Computed values

tetragonal Sr2ScAu4Ga3 (space group P-4m2), neutral gold on the gallium site (Au_Ga) (5-fold site), simulation box of 30 atoms by DFT (PBEsol) -> D(E) averaged from about 0.4 eV below to about 0.4 eV above E_F 0.543 states/eV per atom
1T-TaS2/1L GaS by r²SCAN+rVV10 -> rigid work of separation 0.250 J/m2, interfacial spacing 3.33 Å, WF of the contact 5.20 eV
amorphous GeTeS (atomic ratio Ge:Te:S = 29:7:64) by r²SCAN+rVV10 (remark: a learned potential made the glass; this method failed its lab check; its conductivities tend to be low) -> κ_AF at room temperature 0.190 W/m-K, heat diffusivity at room temperature 0.149 mm²/s
Y2MgRu (space group P4/mmm) by DFT (r2SCAN) -> Bader volume averaged over Y sites 18.2 Å³, Bader volume averaged over Mg sites 29.3 Å³, Bader volume averaged over Ru sites 31.1 Å³
MgCr2SnSe6 (space group R3) by DFT (r2SCAN) -> mean phonon frequency ⟨ω⟩ for Mg atoms 224 cm^-1, mean phonon frequency ⟨ω⟩ for Cr atoms 203 cm^-1, mean phonon frequency ⟨ω⟩ for Sn atoms 129 cm^-1, mean phonon frequency ⟨ω⟩ for Se atoms 148 cm^-1
cubic RbNiF3 (space group Pm-3m) by r²SCAN+U -> maximum local magnetic moment 1.75 μ_B, volume magnetization μ_0M 0.00 T, magnetic energy difference ΔE = E_other − E_FM (lowest-energy other order) -63 meV per magnetic atom; vs measured: RbNiF3 (P63/mmc): saturation magnetisation 0.125 T
rhombohedral Ba2ScTaSe6 (space group R-3m) by r²SCAN+rVV10 -> Ba 5d PDOS at E_F (states/eV/Ba atom) 0.002, Sc 3d PDOS at E_F (states/eV/Sc atom) 0.014, Ta 5d PDOS at E_F (states/eV/Ta atom) 0.026, Se 4p PDOS at E_F (states/eV/Se atom) 0.022
amorphous AsSeS (atomic ratio As:Se:S = 33:28:39) by r²SCAN+rVV10 (remark: a learned potential made the glass) -> constant-volume specific heat (harmonic approximation, 500 K) 0.408 kJ/(kg K), constant-volume specific heat (harmonic approximation, 600 K) 0.411 kJ/(kg K)
tetragonal PtCu6Ag (space group P4/mmm) by DFT (r2SCAN) -> ω_p 6.19 eV, Fermi velocity v_F (rms) 8.78 ×10⁵ m/s, λ × ρ_0 11.8 ×10⁻¹⁶ Ω m², minimum plasma energy ħω_p 6.16 eV, maximum plasma energy ħω_p 6.24 eV, ρλ product along the best axis 11.5 ×10⁻¹⁶ Ω m²
KCuThSeS2 (space group Cmcm) by r²SCAN+rVV10 -> hole effective mass along the a axis 0.48 m0, m_h* along c 2.3 m0
Sr4AlGe3 (space group Pmm2) by DFT (r2SCAN) -> Sr 4d PDOS at E_F (states/eV/Sr atom) 0.26, Al 3p PDOS at E_F (states/eV/Al atom) 0.46, Ge 4s PDOS at E_F (states/eV/Ge atom) 0.013, Ge 4p PDOS at E_F (states/eV/Ge atom) 0.14
L12 Cu3Au by revPBE -> E_form -0.04 eV atom⁻¹; vs measured: formation enthalpy -0.074 eV/atom (320 K)
rhombohedral In4Ga2AlP7 (space group R3m) by DFT (PBEsol) -> directionally averaged hole effective mass (harmonic mean) 0.183 m0
CIPS (CuInP2S6) by DFT (r2SCAN) -> refractive index n_z for z-polarised light 2.165, n (E ∥ b) 2.699, refractive index for light polarized along the a axis 2.706
LaIrP (space group I41md) by DFT (r2SCAN) -> lanthanum 5d occupation number per atom 2.1, occupied La 5d band centre relative to E_F -2.99 eV, lanthanum 4f occupation number per atom 0.2, occupied La 4f band centre relative to E_F -1.93 eV, iridium 5d occupation number per atom 8.1, occupied Ir 5d band centre relative to E_F -2.74 eV
cubic ScTiIrCu (space group F-43m) by DFT (r2SCAN) -> volume per atom 15.6 Å³/atom
monoclinic Na2NiRh2S6 (space group C2/m) by r²SCAN shifted to the HSE06 gap -> zero-frequency electronic refractive index 3.29, ε_∞ 10.8, optical constant n at 589 nm 3.62, zero-frequency electronic birefringence Δn(0) 0.861, birefringence (λ = 589 nm) 2.310, direct absorption onset at α = 1 μm⁻¹ 1.56 eV
triclinic Fe9Al7O24 (space group P1) by r²SCAN+U -> volume per atom 10.0 Å³/atom
chalcopyrite AgAlTe2(101) covered by fluorite-type NiSi2(110) by r²SCAN+rVV10 -> minimum interfacial distance 2.41 Å, dipole-induced potential shift at the interface 0.303 eV
Mg3HgTe4 (space group P-43m) by r²SCAN+rVV10 and r²SCAN -> wavenumber of the most intense infrared band 247 cm^-1, integrated intensity of the strongest infrared absorption band 1404 km/mol, summed IR intensity ΣI_IR 1871 km/mol, highest polar longitudinal optical phonon frequency 285 cm^-1
rhombohedral Mg2Co3Ni (space group R-3m) by r²SCAN with spin–orbit coupling -> Co orbital moment for magnetization along the c axis 0.084 μ_B, Ni orbital moment for magnetization along the c axis 0.043 μ_B, orbital contribution to the Co magnetic moment with spins oriented along the a axis 0.071 μ_B, orbital contribution to the Ni magnetic moment with spins oriented along the a axis 0.045 μ_B
hexagonal MoP (space group P-6m2), dilute fluorine dopant on a phosphorus site (F_P) by DFT (r2SCAN) -> solution enthalpy at the solid solubility limit 3.22 eV
tetragonal Ag2ZnGeTe4 (space group I-42m) by r²SCAN+rVV10 -> absorption cross section per unit volume of a small sphere in water from 400 to 700 nm 6.9 μm²/μm³, absorption cross section per unit volume of a small sphere in water from 700 to 1350 nm 3.7 μm²/μm³
orthorhombic MnFe14Ga (space group Cmmm) by r²SCAN with spin–orbit coupling -> spin magnetization 2.40 T